First-principles data

compound	space group	theory	result	measured
tetragonal In2GaAs3 (indium gallium arsenide)	I-4m2	r²SCAN+rVV10	calculated least direct gap 0.25 eV	-
rocksalt CaTe	Fm-3m	r²SCANh	calculated least direct gap 3.64 eV; calculated band gap with spin-orbit coupling 2.19 eV; density 4.29 g/cm³; energy above competing phases -1026 meV/atom	optical gap 4.1 eV, density 4.33 g/cm³ (B1)
K2ZnSnBr6	R3	r²SCAN+rVV10	calculated least direct gap 2.97 eV; calculated band gap with spin-orbit coupling 2.90 eV	-
monoclinic Rb3NpF7 (rubidium neptunium fluoride)	Cm	r²SCAN	calculated least direct gap 1.95 eV; calculated band gap with spin-orbit coupling 1.82 eV	-
triclinic GaCrSiO5	P-1	HSE	calculated least direct gap 4.96 eV	-
LuHgF5	P63/m	PBE0	calculated least direct gap 6.01 eV; density 5.64 g/cm³	-
monoclinic Sr2B6O11	P2/c	HSE	calculated least direct gap 6.92 eV	-
monoclinic Hf2N2IBr	P2_1/m	HSE	calculated least direct gap 3.07 eV	-
triclinic C5H12Br3Cu2N	P-1	r²SCAN+rVV10	calculated least direct gap 2.42 eV	-
orthorhombic Cr2Mo3O12	Pbcn	HSE	calculated least direct gap 4.20 eV	-
CsCl-type TlI	Pm-3m	BLYP	calculated least direct gap 2.23 eV	TlI (Cmcm): band gap 2.8 eV
monoclinic Ba2GeSi3O10	P2_1	HSE	calculated least direct gap 6.20 eV; calculated band gap with spin-orbit coupling 6.10 eV	-
Cs3Mg2PuCl9	P-3m1	HSE	calculated least direct gap 1.52 eV	-
trigonal SrEuAg2Sb2 (strontium europium silver antimonide)	P-3m1	HSE	calculated least direct gap 0.84 eV	-
monoclinic K2LaYTe4 (potassium lanthanum yttrium telluride)	P2/m	HSE	calculated least direct gap 2.06 eV; calculated band gap with spin-orbit coupling 1.75 eV; calculated least direct gap with spin-orbit coupling 1.76 eV	-
cubic FeF3	Pm-3m	HSE	calculated least direct gap 5.58 eV	-